MACE-MPA-0 (machine-learned potential) gives Zr3Fe2CoGa3 (space group No. 174) a formation energy of -0.44 eV/atom.

r²SCAN predicts that U2Mn3Si5 (space group No. 128) has a computed band gap of 0.00 eV.

PBEsol+D3(BJ) predicts that cubic spinel CdIn2O4 (+2.4% biaxial strain in the (111) plane) (remark: without LO-TO splitting) has a highest zone-center phonon of 575 cm-1.

r2SCAN+U predicts that LiMoO2 (space group No. 166) has a density of 5.51 g/cm³ and an energy above competing phases of -32 meV/atom.

r2SCAN+U predicts that FeVF6 (space group No. 148) has a mean Bader basin volume (Fe) of 7.3 Å³, a mean Bader basin volume (V) of 7.6 Å³ and a mean Bader basin volume (F) of 14.2 Å³.

AM05 gives a (1 0 0)-oriented surface of In3Ga2AsSb4 (space group No. 44) (8.9 Å film) a computed smallest direct gap of 0.648 eV.

r2SCAN+rVV10 and r2SCAN gives Ba2ScGaTe5 (space group Cmc21) (remark: signs depend on the cell's orientation) a piezoelectric strain coefficient (d15) of 2.5 pC/N, a piezoelectric strain coefficient (d24) of -3.5 pC/N, a piezoelectric strain coefficient (d31) of 1.6 pC/N, a piezoelectric strain coefficient (d32) of 12.8 pC/N and a piezoelectric strain coefficient (d33) of -10.2 pC/N.

r2SCAN+rVV10 predicts that GaGeS3 (space group C2/m) has a mean Bader basin volume (Ga) of 13.4 Å³, a mean Bader basin volume (Ge) of 12.7 Å³ and a mean Bader basin volume (S) of 27.5 Å³.

GGA-PBEsol predicts that K2HgTe (space group No. 225) has a static dielectric constant of 14.8.

r2SCAN+rVV10 with HSE06 band edges predicts that the O_Sb defect in CdGaSbS (space group No. 160) (in the growth that favours it most) has a formation energy with Fermi level at valence band top (charge +1) of 1.79 eV, a formation energy with Fermi level at valence band top (charge 0) of 2.66 eV and a formation energy with Fermi level at valence band top (charge -1) of 3.29 eV.

r2SCAN+rVV10 predicts that Tl4Dy3ErS8 (space group No. 166) has a distance to the next valence band of 0.81 eV.

r²SCAN predicts that SrCaYAgSe4 (space group No. 10) has a lowest optical phonon at the zone centre (negative if imaginary) of 11.47 cm⁻¹, a mean electronic relative permittivity of 6.098 and a long-wavelength refractive index (mean over directions) of 2.469.

LDA predicts that Pt4Ga3Ge4 (space group No. 186) has a volume of 17.0 Å³/atom.

MACE-MPA-0 (machine-learned potential) predicts that a (1 0 0)-oriented surface of BeHgS2 (space group No. 33) (16.0 Å film) has a surface energy of 0.26 J/m2.

DD-RSH-CAM predicts that the V_Cu defect in CuMg2InS4 (space group No. 121) (remark: further charges may be stable) has a transition level above valence band (0/-1) of 1.74 eV and a transition level below conduction band (0/-1) of 1.60 eV.

r²SCAN gives Mg2PdSn (space group No. 194) an absorption of a small sphere in water (400 to 700 nm) of 13 μm²/μm³ and an absorption of a small sphere in water (700 to 1350 nm) of 4.4 μm²/μm³.

r2SCANh gives AgMg2GaS4 (space group No. 121) a formation energy of -1.18 eV/atom.

r²SCAN predicts that PKU-5 (Al4B6O15) (at 300 K) has a frequency below which heat is carried in 100 nm grains (50%) of 114 cm-1 and a frequency below which heat is carried in 100 nm grains (90%) of 273 cm-1.

r2SCAN+rVV10 predicts that C15H13Cl3EuN3O (space group No. 2) has a field gradient Vzz (O) of -13.9 ×10²¹ V/m², a field gradient's asymmetry (O) of 0.74, a quadrupole coupling size (O) of 8.61 MHz and a highest NQR line (O) of 2.38 MHz.

GGA-PBEsol gives ordered Mg0.5Hg0.5Se (space group No. 115) a volume of 27.5 Å³/atom.

r2SCAN+rVV10 predicts that C14H13CoNO7 (space group No. 2) has an elastic constant (C24) of 4.4 GPa, an elastic constant (C25) of 2.5 GPa, an elastic constant (C26) of 5.2 GPa, an elastic constant (C34) of -6.7 GPa, an elastic constant (C35) of 3.0 GPa and an elastic constant (C36) of 0.2 GPa.

r²SCAN gives Sc2InAl2N5 (space group R-3m) a hole mass (harmonic mean over directions) of 0.634 m_e.

r²SCAN gives Ca2Cu5Al5 (space group Pmmm) a phonon energy below which half of the resistivity at 77 K lies of 14 meV.

HSE12 predicts that Hf3Rh6ZnGa2 (space group No. 71) (remark: doubtful: the cell and its end members may not have kept one structure) has an energy of mixing from HfRh2Zn and HfRh2Ga in the Fm-3m structure of -2.538 meV/atom.

HSE06+SOC predicts that conduction-band electrons in ordered BaTe0.75Se0.25 (space group No. 65) has a highest power factor over relaxation time (300 K) of 10 ×10¹⁰ W/(m K² s), a highest power factor over relaxation time (600 K) of 28 ×10¹⁰ W/(m K² s) and a highest power factor over relaxation time (900 K) of 52 ×10¹⁰ W/(m K² s).

r²SCAN gives CsYCl2Br2 (space group No. 160) (remark: doubtful) an electron effective mass of 2.00 m_e.

BLYP predicts that orthorhombic GdScO3 has a static dielectric constant of 33.5. Measurements on it find a static permittivity of 23.8 (capacitance at room temperature).

PBEsol+SOC gives ordered MgS0.5Te0.5 (space group No. 26) a computed smallest direct gap of 2.033 eV.

r²SCAN gives AgAu9Sn2 (space group P-1) a mean Bader basin volume (Ag) of 17.4 Å³, a mean Bader basin volume (Au) of 20.7 Å³ and a mean Bader basin volume (Sn) of 21.1 Å³.

HSE gives CsKBeH4 (space group Cmcm) a computed least direct gap of 4.95 eV and a computed band gap with spin-orbit coupling of 4.95 eV.

r²SCAN gives a (0 0 1)-oriented surface of YCoSi2 (space group No. 63) (no spin) a surface energy of 1.57 J/m2.

r2SCAN+U gives Fe4O3F5 (space group No. 8) an electrons per atom (filled shells, Fe 3d) of 5.7, a band centre from the valence band top (filled shells, Fe 3d) of -5.91 eV, an electrons per atom (filled shells, O 2p) of 5.2, a band centre from the valence band top (filled shells, O 2p) of -3.28 eV, an electrons per atom (filled shells, F 2p) of 5.7 and a band centre from the valence band top (filled shells, F 2p) of -5.68 eV.